HSE06 gives Hf<sub>3</sub>MnPd<sub>12</sub> (P4/mmm) (+3% shear deformation between [001] and [110]) a calculated band gap E<sub>g</sub> of 0.00 eV.
DD-RSH-CAM gives MgGa<sub>2</sub>O<sub>4</sub> (R3m) a calculated band gap E<sub>g</sub> of 5.92 eV.
HSE06 gives triclinic WO3 (P-1) a calculated band gap E<sub>g</sub> of 2.99 eV. In experiments on it, the band gap is 2.6 eV (δ (triclinic), before transition to ε phase near -40 C).
r2SCAN predicts that CsBiMoSe<sub>5</sub> (P4/nmm) has a calculated band gap E<sub>g</sub> of 0.00 eV.
HSE06 gives hexagonal close-packed Pt a calculated band gap E<sub>g</sub> of 0.00 eV. When Pt (Fm-3m) is measured, the band gap is 0 eV (a metal, no gap).
HSE06 predicts that RbHg(OCN)<sub>3</sub> (Pnma) has a calculated band gap E<sub>g</sub> of 4.79 eV.
r²SCANh predicts that A-type Lu<sub>2</sub>O<sub>3</sub> has a calculated band gap E<sub>g</sub> of 5.47 eV. When Lu2O3 (Ia-3) is measured, the band gap is 5.5 eV (optical edge).
HSE06 gives La<sub>2</sub>HAsO (I-4m2) a calculated band gap E<sub>g</sub> of 0.47 eV.
PBE0 predicts that CaV2O6 (C2/m) (remark: it relaxed far from the starting structure) has a calculated band gap E<sub>g</sub> of 5.38 eV.
HSE06 gives AuIn<sub>8</sub>Bi<sub>2</sub> (C2/m) a calculated band gap E<sub>g</sub> of 0.00 eV.
M06-2X gives AgInTe<sub>2</sub> (P-4m2) a calculated band gap E<sub>g</sub> of 3.11 eV. Measurements on AgInTe2 (I-42d) find a band gap of 1.0 eV.
r2SCAN gives LaCuSiN (P4/nmm) a calculated band gap E<sub>g</sub> of 0.00 eV.
r²SCAN+rVV10+SOC gives BaCa2Pb3S6 (C2/m) a calculated band gap E<sub>g</sub> of 1.58 eV.
rVV10 gives VSbO5 (P4/nmm) (remark: doubtful: it relaxed to a cell whose proportions differ from the given one's by over 8%) a calculated band gap E<sub>g</sub> of 1.08 eV.
HSE06 gives PtGa<sub>2</sub>O<sub>5</sub> (C2/m) a calculated band gap E<sub>g</sub> of 3.55 eV.
HSE06 gives Zn<sub>2</sub>RhF<sub>8</sub> (C2/m) a calculated band gap E<sub>g</sub> of 2.19 eV.
LAK gives In<sub>6</sub>As<sub>5</sub>Sb (P3m1) a calculated band gap E<sub>g</sub> of 0.00 eV.
G0W0 from r²SCAN gives Na<sub>3</sub>Sn<sub>2</sub>ClF<sub>6</sub> (R-3c) (based on the r2SCAN crystal structure) a calculated band gap E<sub>g</sub> of 5.77 eV. Measurements on it find a band gap of 3.88 eV (UV-vis-NIR diffuse reflectance).
AM05 predicts that FeCoPtMn<sub>5</sub> (Pmm2) (in the FeCoPtNi<sub>5</sub> lattice) (remark: doubtful) has a calculated band gap E<sub>g</sub> of 0.00 eV.
r2SCAN predicts that CdZn<sub>3</sub>S<sub>2</sub>Se<sub>2</sub> (Amm2) (in the MgZn<sub>3</sub>S<sub>2</sub>Se<sub>2</sub> lattice) has a calculated band gap E<sub>g</sub> of 1.77 eV.
GW (G0W0 from r²SCAN) predicts that MgZn3O4 (Cm) (start: r²SCAN) has a calculated band gap E<sub>g</sub> of 3.69 eV. Experiment gives MgZn3O4 (alloy, P63mc) a band gap of 3.83 eV (film, optical absorption).
HSE06 gives C<sub>38</sub>H<sub>24</sub>Co<sub>2</sub>N<sub>6</sub>O<sub>10</sub> (P-1) a calculated band gap E<sub>g</sub> of 3.33 eV.
evGW@r²SCAN predicts that YBiO<sub>2</sub>I<sub>2</sub> (P4mm) (ε<sub>biax</sub> = +1% in the (001) plane) has a calculated band gap E<sub>g</sub> of 3.43 eV.
B3LYP gives SrInO<sub>6</sub>I (P312) a calculated band gap E<sub>g</sub> of 4.15 eV.
HISS gives TaRu2Al5 (I4/mmm) a calculated band gap E<sub>g</sub> of 0.00 eV.
r2SCAN predicts that SmNiSb<sub>2</sub> (P4/nmm) (remark: 4f levels left out) has a calculated band gap E<sub>g</sub> of 0.00 eV.
LDA predicts that Zr<sub>3</sub>TiC<sub>2</sub>Sn<sub>2</sub> (P3m1) (under uniaxial strain of +3.6% in the [11-20] direction) has a calculated band gap E<sub>g</sub> of 0.00 eV.
GW (G0W0 from HSE06) gives SnGe<sub>3</sub>S<sub>4</sub> (Pm) (+2.4% biaxial strain parallel to (001), zero out-of-plane strain) a calculated band gap E<sub>g</sub> of 1.88 eV. In experiments on Ge0.75Sn0.25S (Pnma), the band gap is 1.4 eV (nanostructure, diffuse reflectance).
HSE06 gives CdSbS2Br (C2/m) a calculated band gap E<sub>g</sub> of 2.31 eV.
HSE06 predicts that ZrGe<sub>2</sub> (P6<sub>2</sub>22) has a calculated band gap E<sub>g</sub> of 0.00 eV. When ZrGe2 (oC12 (ZrSi2), Cmcm) is measured, the band gap is 0 eV (a metal, no gap).
optB86b-vdW predicts that HfRuCuSi2 (I-4m2) has a calculated band gap E<sub>g</sub> of 0.00 eV.
LDA predicts that TiIr<sub>2</sub>Ga (I4/mmm) (under uniaxial strain of -1% in the [001] direction) has a calculated band gap E<sub>g</sub> of 0.00 eV.